DFT results

crystal, symmetry, case, functional, remark, result, experiment
KVO2(SeO4)·3H2O, P21, free holes, HSE06+SOC, "The holes are so heavy that they may hop rather than move in bands, which the calculation assumes", "Seebeck coefficient (1e+18 cm⁻³ doping, 300 K) 778 μV/K; Seebeck coefficient (1e+19 cm⁻³ doping, 300 K) 580 μV/K; Seebeck coefficient (1e+20 cm⁻³ doping, 300 K) 380 μV/K; Seebeck coefficient (1e+21 cm⁻³ doping, 300 K) 176 μV/K", -
YI3, R-3c, -, r2SCAN meta-GGA, -, ρ_calc 4.61 g/cm3; formation energy with respect to competing phases 70 meV/atom; cohesion energy 3.55 eV per atom, "YI3 (R-3): cohesive energy 3.46 eV per atom (heats of formation); YI3 (trigonal, R-3): density 4.62 g/cm³"
Sr2IrPtGa4, Amm2, -, r2SCAN meta-GGA, -, 11 component of the elastic stiffness tensor in Voigt notation 99.4 GPa; 12 component of the elastic stiffness tensor in Voigt notation 75.1 GPa; 13 component of the elastic stiffness tensor in Voigt notation 36.8 GPa; 22 component of the elastic stiffness tensor in Voigt notation 137 GPa; 23 component of the elastic stiffness tensor in Voigt notation 33.1 GPa; 33 component of the elastic stiffness tensor in Voigt notation 86.9 GPa, -
Ba2Zn2Sn, Cmmm, -, r2SCAN meta-GGA, -, spectral width of the hyperbolic regime 0.00 eV; average imaginary part of the interband relative permittivity (800–2500 nm) 28, -
In2AlBSb4, Amm2, -, DFT (PBEsol), -, density of electronic states g(E) within roughly 0.2 eV on either side of the Fermi level 0.067 states/eV per atom; VRH shear modulus G 25.89 GPa; aggregate Young's modulus Y (VRH) 66.79 GPa; ν (Hill average) 0.290; calculated Vickers hardness (empirical relation) 3.909 GPa; polycrystalline longitudinal elastic wave velocity vl 4.001 km s⁻¹, -
Co2InBr8, C2/m, -, r²SCAN+U+rVV10 shifted to the HSE06 gap, -, index of refraction for b-polarized light (589 nm) 1.39; n at 589 nm along the indicatrix axis 39° from the crystallographic c axis 1.84; principal refractive index at 589 nm (36° from a) 2.08, -
BiInS3, Ama2, -, r²SCAN+rVV10, -, In quadrupolar coupling constant CQ (absolute value) 179 MHz; maximum indium nuclear quadrupole resonance (NQR) frequency 29.6 MHz, -
BaTe2, Pnma, -, r²SCAN+rVV10, -, E_form -1.4 eV per atom, -
Li3Mn2PaSe6, C2/m, -, r2SCAN meta-GGA, -, nearest-neighbour bond length d(Mn–Se) 2.73 Å; nearest-neighbour bond length d(Li–Se) 2.76 Å; nearest-neighbour bond length d(Pa–Se) 2.77 Å, -
BiP5, P21/m, -, r2SCAN meta-GGA, -, interband ε2 at 3 eV 20; interband ε2 at 5 eV 11, -
tetragonal MgH2(100) on a hexagonal MoTe2(0001) substrate, -, -, r²SCAN+rVV10, -, work of interfacial separation 0.230 J m⁻²; shortest nearest-neighbour distance across the interface 3.06 Å; interfacial dipole shift 0.171 eV, -
C7H5P, Pc, [010] axis strained uniaxially by -0.5%, HSE06+D3, doubtful: the cell may not be fully relaxed, calculated Eg (direct) 4.147 eV; directional harmonic mean hole mass ⟨1/mh*⟩⁻¹ 2.954 m_0; strain energy 0.007 meV/atom; uniaxial stress (tension positive) -0.073 GPa, -
monoclinic HfO2, P21/c, Sn on Hf's site next to Sr on Hf's site, HSE06 hybrid DFT, the host may rearrange around Sn_Hf–Sr_Hf(0); the host may rearrange around Sr_Hf(0), Eb (energy released on pairing) for Sn_Hf^{×} + Sr_Hf^{×} ⇌ (Sn_Hf–Sr_Hf)^{×} 0.43 eV, -
DyTmO2(OH)2, Pm, -, r2SCAN meta-GGA, -, electron effective mass along b 0.40 m_0; effective electron mass along a* 0.49 m_0; me*[001] 0.54 m_0, -
Ba2LaAg5S6, C2/m, at 300 K, r2SCAN meta-GGA, -, median mean free path of heat-carrying phonons 7.4 nm; median group velocity vg of the heat carriers 1.7 km s⁻¹; median relaxation time τ of the heat carriers 4.5 ps, -
CaAg2Ge2, I4/mmm, -, r2SCAN meta-GGA, -, ρ_calc 6.54 g/cm3; formation energy with respect to competing phases 14 meV/atom; cohesion energy 3.44 eV per atom; N(EF) 0.27 per eV per atom, -
orthorhombic InPO4(001) on a cubic Cu3TaS4(110) substrate, -, -, r²SCAN+rVV10, -, shortest nearest-neighbour distance across the interface 1.86 Å; interfacial dipole shift -0.82 eV, -
GeSiBr, P63/mmc, "temperature: 300, bands: hse06, carriers: electrons, doping: 19", phonons at Γ and the response to a field (r²SCAN+rVV10), -, AMSET input static dielectric constant ε0 7.8; effective polar-optical-phonon (POP) energy 16 meV, -
Na2NpTiO6, P4mm, -, r2SCAN meta-GGA, -, calculated energy band gap 1.8 eV, -
YAuSnTe3, Cmcm, -, r²SCAN+rVV10, -, Y 4d contribution to N(EF) in states per eV per Y atom 0.015; Au 5d contribution to N(EF) in states per eV per Au atom 0.011; Sn 5s contribution to N(EF) in states per eV per Sn atom 0.003; Sn 5p contribution to N(EF) in states per eV per Sn atom 0.034; Te 5s contribution to N(EF) in states per eV per Te atom 0.00; Te 5p contribution to N(EF) in states per eV per Te atom 0.020, -
CsBe2InF8, C2/m, -, r²SCAN+SOC, -, r2SCAN+SOC band gap 6.09 eV, -
WTeS on MoSeTe, -, -, r²SCAN+rVV10 with HSE06 band edges, this method failed a lab check: barrier for holes, ΔEv (MoSeTe relative to WTeS) 0.951 eV, -
RuAl2, I4/mmm, -, r2SCAN meta-GGA, -, average phonon wavenumber 275 cm-1; θD (from mean phonon frequency) 528 K; largest phonon DOS gap 0 cm-1; ZPE 51.2 meV/atom; mass-specific isochoric heat capacity at 298 K 0.413 kJ/(kg K), "RuAl2 (orthorhombic TiSi2 type, Fddd): Debye temperature 520 K (ceramic, from elastic constants, ultrasonic pulse echo)"
NaYP2O7, P21, at a temperature of 300 K, r2SCAN meta-GGA, -, lattice contribution to the thermal conductivity along b within one grain of size 100 nm 1.1 W/m·K, -
Ba2Pd3PtAs4, P-4m2, -, r2SCAN meta-GGA, -, ρ_calc 8.54 g/cm3, -
Mg4CdS5, I-4m2, free holes, r²SCAN+SOC, -, maximum S²σ/τ at 300 K 16 ×10¹⁰ W/(m K² s); maximum S²σ/τ at 600 K 29 ×10¹⁰ W/(m K² s); maximum S²σ/τ at 900 K 40 ×10¹⁰ W/(m K² s), -
CsHI2, I4/mcm, -, r2SCAN meta-GGA, -, calculated Eg (direct) 4.304 eV, -
Ca2Pd6Ge, P-3m1, -, r2SCAN meta-GGA, -, reflectivity (450 nm) 51 %; reflectivity (550 nm) 54 %; reflectivity (633 nm) 56 %; reflectivity (650 nm) 55 %, -
cubic Ti2C, -, temperature: 300, "Boltzmann equation in PET-MAD, on a structure that the potential relaxed and DFT didn't", "without scattering by electrons; metallic, and in good metals electrons carry most of the heat; the lattice part leaves out scattering by electrons, so may be too high", "mean lattice thermal conductivity κL at 300 K (BTE, machine learning potential) 28.12 W/m·K; lattice contribution to the thermal conductivity at 300 K, maximum over all directions (Boltzmann transport, machine-learnt potential) 28.12 W/m·K; smallest eigenvalue of κ_lat (ML potential, phonon BTE, T = 300 K) 28.12 W/m·K; MLIP-based Boltzmann-transport lattice thermal conductivity anisotropy (highest/lowest direction) at 300 K 1.00; MLIP-BTE average κ_lat at 300 K with no isotope scattering 29.63 W/m·K; phonon thermal conductivity along a at 300 K from the BTE with MLIP force constants 28.12 W/m·K", -
MnH2C6O4S, C2/c, -, r²SCAN+rVV10, -, K0 24 GPa, -
CrTeSe4, P2/m, -, r²SCAN+rVV10, -, K0 36 GPa, -
CsCd2VCl8, P-1, -, HSE06 hybrid DFT, -, maximum magnitude of the atomic-sphere moment μ(V) 1.74 μ_B, -